Simulation summary

RhAgNaF6 in P4_2nm, No. 102 by DFT (r2SCAN) → E_hull 0.0 meV per atom, cohesive energy Ec 3.59 eV per atom, density of states at the Fermi energy 0.34 per eV per atom, unrenormalised electronic heat capacity coefficient 7.20 mJ/(mol K²), mass per unit volume 4.57 g/cc
Bi2Ca in Cmcm, No. 63 by r2SCAN+rVV10 → E_hull 0.0 meV per atom, cohesive energy Ec 3.08 eV per atom, density of states at the Fermi energy 0.29 per eV per atom, unrenormalised electronic heat capacity coefficient 2.04 mJ/(mol K²), mass per unit volume 8.30 g/cc, formation enthalpy with spin-orbit coupling -0.634 eV per atom; vs experiment: Sommerfeld coefficient 4.11 mJ/(mol K²) (after taking off 0.5 for impurity phases, from 0.9 to 1.8 K, from the heat capacity, on a single crystal)
Ru2NiScC in P4/mmm, No. 123 by DFT (r2SCAN) → E_hull 0.0 meV per atom, cohesive energy Ec 6.10 eV per atom, density of states at the Fermi energy 0.25 per eV per atom, unrenormalised electronic heat capacity coefficient 3.00 mJ/(mol K²), mass per unit volume 8.34 g/cc
Sn3Y5P in P6_3/mcm, No. 193 by DFT (r2SCAN) → E_hull 0.0 meV per atom, cohesive energy Ec 4.87 eV per atom, density of states at the Fermi energy 0.19 per eV per atom, unrenormalised electronic heat capacity coefficient 4.05 mJ/(mol K²), mass per unit volume 5.72 g/cc, formation enthalpy with spin-orbit coupling -1.123 eV per atom
Ag6MgSr2 in P-3m1, No. 164 by DFT (r2SCAN) → E_hull 78 meV per atom, cohesive energy Ec 2.67 eV per atom, density of states at the Fermi energy 0.44 per eV per atom, unrenormalised electronic heat capacity coefficient 9.45 mJ/(mol K²), mass per unit volume 6.74 g/cc
GaYLa in P4/nmm, No. 129 by DFT (r2SCAN) → E_hull 50 meV per atom, cohesive energy Ec 4.11 eV per atom, density of states at the Fermi energy 0.66 per eV per atom, unrenormalised electronic heat capacity coefficient 4.68 mJ/(mol K²), mass per unit volume 5.56 g/cc
Ba2CaPt7B2 in R-3m by DFT (r2SCAN) → E_hull 0.0 meV per atom, cohesive energy Ec 5.70 eV per atom, density of states at the Fermi energy 0.17 per eV per atom, unrenormalised electronic heat capacity coefficient 4.7 mJ/(mol K²), mass per unit volume 13.19 g/cc, formation enthalpy with spin-orbit coupling -0.804 eV per atom
Al2Au2AgCa in P-3m1, No. 164 by DFT (r2SCAN) → E_hull 30 meV per atom, cohesive energy Ec 3.71 eV per atom, density of states at the Fermi energy 0.34 per eV per atom, unrenormalised electronic heat capacity coefficient 4.80 mJ/(mol K²), mass per unit volume 8.36 g/cc, formation enthalpy with spin-orbit coupling -0.565 eV per atom
SnAu9Ag2 in P4/mmm, No. 123 by DFT (r2SCAN) → E_hull 36 meV per atom, cohesive energy Ec 3.34 eV per atom, density of states at the Fermi energy 0.33 per eV per atom, unrenormalised electronic heat capacity coefficient 9.4 mJ/(mol K²), mass per unit volume 16.24 g/cc, formation enthalpy with spin-orbit coupling -0.020 eV per atom
RhFeZr2 in P4/mmm, No. 123 by DFT (r2SCAN) → E_hull 69 meV per atom, cohesive energy Ec 5.82 eV per atom, density of states at the Fermi energy 0.62 per eV per atom, unrenormalised electronic heat capacity coefficient 5.84 mJ/(mol K²), mass per unit volume 8.28 g/cc
BiPd12Mn3 in P4/mmm, No. 123 by DFT (r2SCAN) → E_hull 4 meV per atom, cohesive energy Ec 4.16 eV per atom, density of states at the Fermi energy 0.60 per eV per atom, unrenormalised electronic heat capacity coefficient 22.6 mJ/(mol K²), mass per unit volume 11.09 g/cc, formation enthalpy with spin-orbit coupling -0.316 eV per atom
Ga2Mg3Ba in Immm, No. 71 by DFT (r2SCAN) → E_hull 24 meV per atom, cohesive energy Ec 2.45 eV per atom, density of states at the Fermi energy 0.35 per eV per atom, unrenormalised electronic heat capacity coefficient 4.92 mJ/(mol K²), mass per unit volume 3.93 g/cc